Computed values

Q: What does r²SCAN give for Fe2MnCr in P4mm?
A: The maximum ρλ over the transport axes is 15.6 ×10⁻¹⁶ Ω m² and the spin polarisation of the current is 65 %.

Q: What does PET-MAD-S 1.6 (machine-learned potential) give for WCd3N4 in I-42m?
A: The Hill shear modulus is 39.64 GPa, the polycrystalline Young's modulus (Hill) is 107.2 GPa, the single-crystal elastic constant C11 is 159.7 GPa, the single-crystal elastic constant C12 is 103.2 GPa, the single-crystal elastic constant C13 is 102.5 GPa and the single-crystal elastic constant C33 is 154.2 GPa.

Task: estimate the r2SCAN with HSE06 band edges result for Mg_Ga in GaAgGeS4 in I-4 (in the growth limit that most favours this defect) (remark: further charges may be stable).
Answer: formation energy in the +1 charge state with the Fermi level at the valence band maximum 1.48 eV, formation energy in the 0 charge state with the Fermi level at the valence band maximum 1.35 eV and formation energy in the -1 charge state with the Fermi level at the valence band maximum 1.92 eV

Task: estimate the r2SCAN+rVV10 result for ThCeSr2P4 in P2/m.
Answer: C11 131 GPa, C12 37.8 GPa, C13 46.0 GPa, C22 132 GPa, C23 46.0 GPa and C33 109 GPa

Task: estimate the r²SCAN result for CuCaSrGeSi2 in Fmmm.
Answer: reflectivity (450 nm) 46 %, reflectivity (550 nm) 42 %, reflectivity (633 nm) 39 % and reflectivity (650 nm) 38 %

Task: estimate the r²SCAN result for Pt2PdCaSi2 in P-3m1.
Answer: average net Bader charge per Ca atom 1.47 e, average net Bader charge per Pd atom -0.15 e, average net Bader charge per Pt atom -1.63 e and average net Bader charge per Si atom 0.97 e

Q: What does r2SCAN+D3(BJ) give for CdThF6 in Fm-3m (on the lattice of CaThF6)?
A: The total (electronic + ionic) dielectric constant is 5.5.

Q: What does r²SCAN give for InTi2C in R3m?
A: The formation energy per atom is -0.77 eV per atom.

Task: estimate the r2SCAN shifted to the HSE06 gap result for Pd3CeRb2F12 in R-3m.
Answer: n(E ⊥ c) at 589 nm 1.80 and refractive index at 589 nm for light polarized along c 1.57

Task: estimate the HSE06 result for the (11-20) facet of MgCN2 in P6_3/mmc (film thickness 4.9 Å).
Answer: surface ionization potential (IP) 5.71 eV

Task: estimate the r2SCAN+rVV10 result for a HfB12 (110)/RbNdS2 (10-14) stack (remark: this method failed a lab check: work of separation).
Answer: work per unit area to separate the interface into two free surfaces 1.26 J/m^2

Q: What does r²SCAN give for Al4CdAs4S in R3m (temp. 300 K)?
A: The lattice thermal conductivity (k_L) is 20 W m-1 K-1, the isotopically pure lattice thermal conductivity is 20 W m-1 K-1, the lattice thermal conductivity at a crystallite size of 100 nm is 9.4 W m-1 K-1, the phonon thermal diffusivity D_ph is 13 mm²/s, the C_V per unit volume is 1.58 MJ/(m³ K) and the heat-capacity-weighted anharmonic phonon linewidth as a percentage of frequency is 0.56.

Q: What does PBEsol give for BiAuSr2O6 in C2/m (under biaxial strain of +1.6% in the (010) plane, other dimensions fixed)?
A: The total (electronic + ionic) dielectric constant is 19.0.

Q: What does HSE06 give for v_N (q = 0) in V4CP2N in P-3m1 (calculated in a cell of 32 atoms)?
A: The electronic density of states near the Fermi level (within about 0.4 eV) is 0.368 states/eV per atom.

Q: What does r2SCAN+U give for AlPdNiF6 in C2/c?
A: The mean Ni spin magnetic moment including the spin polarization it induces is 2 Bohr magnetons and the mean Pd spin magnetic moment including the spin polarization it induces is 1 Bohr magnetons.

Q: What does HSE06 give for Bi4Pt3Ce3 in I-43d?
A: The largest magnitude of the magnetisation integrated over one Ce-centred atomic sphere is 0.99 Bohr magnetons.

Task: estimate the r2SCAN+rVV10 result for N2H8MoS4 in Pnma.
Answer: EFG V_zz (Mo) -0.72 ×10²¹ V/m², electric field gradient asymmetry η at the molybdenum nucleus 0.05, absolute value of the nuclear quadrupole coupling constant of molybdenum 0.384 MHz and frequency of the uppermost Mo NQR line 0.115 MHz

Task: estimate the r²SCAN result for AcKRb2F8 in I-4m2.
Answer: total DOS at the Fermi energy calculated with SOC 0.31 per eV per atom

Q: What does r2SCAN + spin-orbit coupling give for Co3BaO6 in C2/m?
A: The magnetocrystalline anisotropy energy per unit volume is 0.31 MJ/m³ and the anisotropy energy E_ani is 0.25 meV per magnetic atom.

Task: estimate the r2SCANh result for beta-FeSe in P4/nmm.
Answer: average volume per atom 22.8 Å3/atom
Measurements on it find a volume of 19.66 Å³/atom (295 K, diffraction).

Q: What does r2SCAN+rVV10 give for SrAgTl2Cl5 in Cmc2_1?
A: The average net Bader charge per Tl atom is 0.75 e, the average net Bader charge per Ag atom is 0.56 e, the average net Bader charge per Sr atom is 1.62 e and the average net Bader charge per Cl atom is -0.74 e.

Q: What does r2SCAN+rVV10 give for C22H18O8 in P-1?
A: The average volume per atom is 9.1 Å3/atom.
As measured, it has a volume of 9.90 Å³/atom (298 K, diffraction).

Q: What does r²SCAN give for NiV3Hf2 in R-3m?
A: The absolute value of the nuclear quadrupole coupling constant of vanadium is 2.83 MHz, the frequency of the uppermost V NQR line is 0.603 MHz, the EFG V_zz (Ni) is -1.72 ×10²¹ V/m², the electric field gradient asymmetry η at the nickel nucleus is 0.00, the absolute value of the nuclear quadrupole coupling constant of nickel is 6.73 MHz and the frequency of the uppermost Ni NQR line is 3.37 MHz.

Q: What does HSE06 give for LaRh2NiB in P4/mmm?
A: The theoretical band-gap energy is 0.00 eV.